Calculated properties

Crystal; Space group; Case; Method; Result; experimental value
LuNaO2; R-3m, No. 166; gap: HSE06, wavelength: 589, thickness: 500; an independent-particle absorption spectrum (r²SCAN, shifted to HSE06's gap); "computed absorption onset offset E_onset − Eg 0.03 eV; real refractive index (589 nm) 1.86; birefringence (λ = 589 nm) 0.095"; -
3R-molybdenum disulfide; -; -; an independent-particle absorption spectrum (r²SCAN, shifted to HSE06's gap); "computed absorption onset offset E_onset − Eg 0.73 eV; birefringence (λ = 589 nm) 2.007; real refractive index (589 nm) 4.58"; "refractive index 4.12 (3-layer polytype, at 1520 nm, in the basal plane, s-SNOM imaging of waveguide modes); MoS2 (layered, uniaxial, P63/mmc): size of the birefringence 1.34 (at 1550 nm, optically negative, spectroscopic ellipsometry)"